Calculated properties

Calculations on cubic BNbRu$_{3}$ (space group Pm-3m) with DFT-PBE yield an atomic volume of 13.5 Å³/atom.
Calculations on tetragonal ClI$_{4}$InSn$_{2}$ (space group I4/mcm) with DFT-r2SCAN yield an atomic volume of 35.6 Å³/atom.
With r2SCAN+rVV10, we obtain for hexagonal lanthanum monochloride (space group P6$_{3}$/mmc) an atomic volume of 26.1 Å³/atom.
Calculations on tetragonal Lu$_{3}$S$_{4}$ (space group I4/mmm) with DFT-r2SCAN yield an atomic volume of 21.8 Å³/atom.
With DFT-r2SCAN, we obtain for Sr2PdAg3 (space group Cm) an atomic volume of 24.6 Å³/atom.
Calculations on Ca3PF3 (space group Pm-3m) with r2SCAN+rVV10 yield an atomic volume of 20.6 Å³/atom.
Calculations on monoclinic Mo$_{2}$S$_{6}$W (space group Cm) with MACE-MPA-0+D3(BJ) (machine-learned potential) yield an atomic volume of 17.6 Å³/atom.
With DFT-PBE, we obtain for zinc-blende boron phosphide (space group F-43m) an atomic volume of 11.8 Å³/atom. Measurements on it find a volume of 11.77 Å³/atom (diffraction).
With PET-OMAD-S (machine-learned potential), we obtain for cubic KRbTe (space group F-43m) an atomic volume of 47.2 Å³/atom.
With r2SCAN+U, we obtain for La2CoFeO6 (space group C2/m) an atomic volume of 11.6 Å³/atom.
Calculations on 2H-SnS2 (space group P-3m1) (at 4.5 GPa) with DFT (LDA) yield an atomic volume of 19.9 Å³/atom.
With DFT-r2SCAN, we obtain for trigonal CaLaSr (space group P-3m1) an atomic volume of 45.5 Å³/atom.
With DFT-PBE, we obtain for Al5CuMoW (space group #123) an atomic volume of 14.8 Å³/atom.
With DFT-PBE, we obtain for vacancy-ordered double perovskite cesium tellurium iodide an atomic volume of 48.9 Å³/atom.
Calculations on SnF4 (space group I4/mmm) with r2SCAN+rVV10 yield an atomic volume of 12.7 Å³/atom. As measured, it has a volume of 13.01 Å³/atom (diffraction).
Calculations on Ir3Ge5Si2 (space group I4/mmm) with DFT-r2SCAN yield an atomic volume of 16.0 Å³/atom.
Calculations on tetragonal CNNb$_{2}$ (space group P4/mmm) with DFT-PBE yield an atomic volume of 11.0 Å³/atom.
Calculations on WSe2 (space group P63/mmc) with HSE06+D3 yield an atomic volume of 18.9 Å³/atom. Experimentally, WSe2 (P63/mmc) has a volume of 20.15 Å³/atom (diffraction).
With DFT-PBEsol, we obtain for rhombohedral BaF$_{6}$HgTl$_{2}$ (space group R3) an atomic volume of 21.0 Å³/atom.
With DFT-PBE, we obtain for orthorhombic yttrium monotelluride (space group Cmcm) an atomic volume of 33.8 Å³/atom. When YTe (Fm-3m) is measured, the volume is 28.30 Å³/atom (diffraction).
With DFT-r2SCAN, we obtain for tetragonal BrIZn (space group I-42d) an atomic volume of 65.1 Å³/atom.
Calculations on monoclinic Br$_{3}$Cs$_{2}$Tl (space group C2/m) with DFT-PBE yield an atomic volume of 46.2 Å³/atom.
Calculations on double perovskite CoMnO$_{6}$Y$_{2}$ with r2SCAN+U yield an atomic volume of 11.0 Å³/atom.
Calculations on zinc oxide (-1% biaxial strain parallel to (0001)) with DFT-PBEsol yield an atomic volume of 11.7 Å³/atom. Measurements on unstrained ZnO (P63mc) find a volume of 11.90 Å³/atom (293 K, diffraction).
Calculations on SrTl2In2 (space group I4/mmm) with DFT-r2SCAN yield an atomic volume of 30.8 Å³/atom.
Calculations on NaLi2Ac3P4 (space group R-3m) with r2SCAN+rVV10 yield an atomic volume of 24.5 Å³/atom.
With DFT-r2SCAN, we obtain for n = 2 Ruddlesden–Popper O$_{7}$Sr$_{3}$Ti$_{2}$ an atomic volume of 12.9 Å³/atom. As measured, it has a volume of 12.92 Å³/atom (diffraction).
Calculations on Li2MgPb3 (space group P4/mmm) with DFT-r2SCAN yield an atomic volume of 23.4 Å³/atom.
Calculations on cubic MgSe$_{4}$Zn$_{3}$ (space group P-43m) with DFT-HSE06 yield an atomic volume of 23.9 Å³/atom.
Calculations on orthorhombic LaPtRhSi (space group Cmcm) with DFT-r2SCAN yield an atomic volume of 19.4 Å³/atom.
Calculations on tetragonal Ca$_{4}$Mn$_{3}$RuSi$_{4}$ (space group P-4m2) with DFT-r2SCAN yield an atomic volume of 20.2 Å³/atom.
With PET-OMAD-S (machine-learned potential), we obtain for orthorhombic distrontium silicide (space group Pnma) an atomic volume of 31.9 Å³/atom. Experiment gives it a volume of 33.35 Å³/atom (diffraction).